First-principles data

| crystal | symmetry | case | functional | remark | result | measured |
|---|---|---|---|---|---|---|
| orthorhombic Al6Rh5Ru | Immm | Ga_Al center (next to 6 Rh and 2 Ru), 1 in 12 | HSE | - | density of states within about 0.4 eV of the Fermi energy 0.116 states/eV per atom | - |
| trigonal Al5AsInN5 | P3m1 | S_N center (site 1 of 5), 1 in 15 | PBEsol+D3(BJ) | - | density of states within about 0.4 eV of the Fermi energy 0.140 states/eV per atom | - |
| tetragonal AlGe3La2Rh4 | P-4m2 | Va_Rh⁰ center (site 3 of 3), 30-atom cell | optB86b-vdW | - | density of states within about 0.4 eV of the Fermi energy 0.623 states/eV per atom | - |
| rhombohedral AlNTi2 | R3m | - | SCAN | - | density of states within about 0.4 eV of the Fermi energy 0.428 states/eV per atom | - |
| titanium disulfide (TiS2) | - | 2D sheet | GGA-PBEsol | - | density of states within about 0.4 eV of the Fermi energy 0.266 states/eV per atom | - |
| orthorhombic La3Pt4Zn4 | Immm | - | GGA-PBEsol | - | density of states within about 0.4 eV of the Fermi energy 0.507 states/eV per atom | - |
| monoclinic IrLi2MgO4 | P2/m | Va_Mg⁰ center, 32-atom cell | GGA-PBEsol | - | density of states within about 0.4 eV of the Fermi energy 0.401 states/eV per atom; spin polarization near E_F -25.20 %; net magnetic moment of the simulation cell (spin only) 4.886 μB; highest spin moment of any atom 0.669 μB | - |
| tetragonal ytterbium orthovanadate (YbVO4) | I41/amd | Hf_Yb center, 1 in 6 | GGA-PBEsol | 4f moments left out | density of states within about 0.4 eV of the Fermi energy 0.412 states/eV per atom; net magnetic moment of the simulation cell (spin only) 0.001 μB; highest spin moment of any atom 0.001 μB | - |
| monoclinic AlHfN6Zr4 | C2/m | - | HISS | - | density of states within about 0.4 eV of the Fermi energy 0.195 states/eV per atom | - |
| monoclinic C3Si11 | Cm | H_i⁰ center, 42-atom cell | GFN1-xTB (tight binding) | - | density of states within about 0.4 eV of the Fermi energy 0.128 states/eV per atom | - |
| LaMn2Si2N | Cmmm | - | GGA-PBEsol | doubtful: the average over energy may be far from the value at the Fermi level itself, and can even change the other way | density of states within about 0.4 eV of the Fermi energy 0.695 states/eV per atom | - |
| Pd5In | R32 | neutral B interstitial, 24-atom cell | MS-PBEl | - | density of states within about 0.4 eV of the Fermi energy 0.665 states/eV per atom | - |
| trigonal AlCo3Cu4 | P3m1 | Pt_Co center (site 2 of 3), 8.33% Pt | GGA-PBEsol | - | density of states within about 0.4 eV of the Fermi energy 0.723 states/eV per atom; spin polarization near E_F -49.27 %; net magnetic moment of the simulation cell (spin only) 18.46 μB; highest spin moment of any atom 1.681 μB | - |
| tetragonal AgHgPd2 | P4/mmm | - | GGA-PBEsol | - | density of states within about 0.4 eV of the Fermi energy 0.265 states/eV per atom | - |
| 1T-silicon ditelluride | P-3m1 | Se_Si center, 5.56% Se | mTASK | doubtful: the k-mesh, or the interpolation on it, may be too coarse | density of states within about 0.4 eV of the Fermi energy 0.223 states/eV per atom | - |
| L12 CrPt3 | Pm-3m | - | HSE12s | - | density of states within about 0.4 eV of the Fermi energy 0.809 states/eV per atom; spin polarization near E_F 50.40 %; highest spin moment of any atom 3.632 μB | ordered moment = 2.88 μB (for Cr, polarized neutron diffraction) |
| HfZr4NbN6 | P3m1 | - | r²SCAN | - | density of states within about 0.4 eV of the Fermi energy 0.332 states/eV per atom | - |
| trigonal Ba3Hf2O9Y | P-3m1 | - | HSE12s | doubtful: a missing or small moment may come from starting with too little spin, or none | density of states within about 0.4 eV of the Fermi energy 0.521 states/eV per atom | - |
| BaPd2P2 | Cmme | Pt substituting for Pd (4-fold site), 1 in 12 | vdW-DF | - | density of states within about 0.4 eV of the Fermi energy 0.507 states/eV per atom | - |
| tetragonal Cu2O4P2Te2Y | I4/mmm | - | r2SCAN+D3(BJ) | - | density of states within about 0.4 eV of the Fermi energy 0.233 states/eV per atom | - |
| triclinic HfS3Te3Zr2 | P1 | P_S center (next to 2 Hf and 1 Zr), 1 in 12 | HSEsol | - | density of states within about 0.4 eV of the Fermi energy 0.110 states/eV per atom | - |
| tetragonal Co2Ge2U | P4/mmm | - | HSE | - | density of states within about 0.4 eV of the Fermi energy 0.354 states/eV per atom; spin polarization near E_F -22.21 %; highest spin moment of any atom 2.472 μB | - |
| SrCaMg2Cu4 | P4/mmm | -1% uniaxial strain along [100] | GGA-PBEsol | - | density of states within about 0.4 eV of the Fermi energy 0.430 states/eV per atom; total energy per atom referenced to zero strain 0.213 meV/atom; uniaxial stress σ (positive in tension) -0.219 GPa | - |
| B2 rhodium aluminide | - | - | r2SCAN+rVV10 | - | density of states within about 0.4 eV of the Fermi energy 0.307 states/eV per atom | - |